Calculations on Ba4Bi5As2 (P2/m) with r2SCAN+rVV10 yield an absorptive part of the interband relative permittivity at 3 eV of 7.3 and an absorptive part of the interband relative permittivity at 5 eV of 6.5. With r2SCAN+rVV10, we obtain for EuCd2Sb2 (P-3m1) an elastic tensor component C11 of 85.9 GPa, an elastic tensor component C12 of 32.0 GPa, an elastic tensor component C13 of 28.1 GPa, an elastic tensor component C33 of 67.7 GPa, an elastic tensor component C44 of 16.9 GPa and an elastic tensor component C14 of 3.6 GPa. Calculations on Na3Sc3PaSe8 (R-3m) with HSE06 yield a calculated bandgap energy of 1.6 eV. With r2SCAN, we obtain for In5NP4 (R3m) a lattice parameter a of 4.056 Å, a lattice constant c of 49.77 Å, a D_calc of 5.003 g cm⁻³, a mean NN distance of 2.436 Å, a shortest In–X distance (X in the first shell) of 2.170 Å and a largest In–ligand distance in the first coordination shell of 2.555 Å. Calculations on Ba2Pd4GaAs3 (P-4m2) with r2SCAN yield a zz component of the Ba electric-field-gradient tensor in its principal axis system of 0.73 ×10²¹ V/m², an asymmetry parameter η of the Ba EFG tensor of 0.64, an absolute value of eQV_zz/h at the barium nucleus of 4.19 MHz, a frequency of the uppermost Ba NQR line of 2.23 MHz, a zz component of the Ga electric-field-gradient tensor in its principal axis system of -2.69 ×10²¹ V/m² and an asymmetry parameter η of the Ga EFG tensor of 0.00. Calculations on polydymite (Ni3S4) with r2SCAN yield a Ni 3d partial density of states at the Fermi level per eV per Ni atom of 0.45 and a S 3p partial density of states at the Fermi level per eV per S atom of 0.33. With HSE06, we obtain for paramontroseite VO2 (Pnma) (+2.4% biaxial strain in the (010) plane) a volume per atom of 11 A^3/atom. Experiment gives unstrained VO2 (Pnma) a volume of 11.21 Å³/atom (diffraction). Calculations on CaZrTi2O7 (P-1) with r2SCAN yield a shear modulus of 92.0 GPa, a tensile modulus of 235 GPa, a Poisson's ratio of 0.28, a D_calc of 4.44 g cm⁻³, an incompressibility K of 172 GPa and a Ranganathan–Ostoja-Starzewski anisotropy index of 0.16. Calculations on Cu2NiSn (P4/mmm) (-4.5% uniaxial strain along [110]) with WC yield a volume per atom of 13 A^3/atom. Experiment gives unstrained Cu2NiSn (Fm-3m) a volume of 13.26 Å³/atom (diffraction). With r2SCAN, we obtain for CsOsO3N (Pnma) a ratio of bulk modulus to shear modulus of 3.66, a v_l of 2.15 km/s, a sound velocity v_T (shear mode) of 0.96 km/s, a mean acoustic wave velocity of 1.08 km/s, a T_D of 118 K and a glass limit of κ_lat of 0.30 W/m·K. Calculations on Rb3NpCl7 (Cm) with r2SCAN+rVV10 yield a net magnetic moment μ of 0.3 μ_B/atom. With r2SCAN, we obtain for Ta4ZnGe (P4/mcc) a C_abs/V of a small sphere in water (400–700 nm) of 12 μm²/μm³ and a C_abs/V of a small sphere in water (700–1350 nm) of 4.6 μm²/μm³. With r2SCAN with HSE06 band edges, we obtain for a V_Ta center in Zn2TaN3 (Cmc21) (in equilibrium with the phases into which the crystal would decompose) (remark: further charges may be stable) a defect formation enthalpy with the Fermi energy at midgap of 5.05 eV. Calculations on Rb2PbMgBr6 (P21/c) with r2SCAN+rVV10 yield a zz component of the Mg electric-field-gradient tensor in its principal axis system of 0.132 ×10²¹ V/m², an asymmetry parameter η of the Mg EFG tensor of 0.82, an absolute value of eQV_zz/h at the magnesium nucleus of 0.637 MHz and a frequency of the uppermost Mg NQR line of 0.173 MHz. Calculations on L12 TiPd3 with r2SCAN yield a density of electronic states at ε_F of 0.30 per eV per atom. Calculations on YHfIrO6 (P-31c) with r2SCAN yield an energy above the ground-state hull of 95 meV/atom, an atomization energy per atom of 6.44 eV/atom, a D_calc of 7.91 g cm⁻³ and a ΔE_f with SOC of -2.605 eV/atom.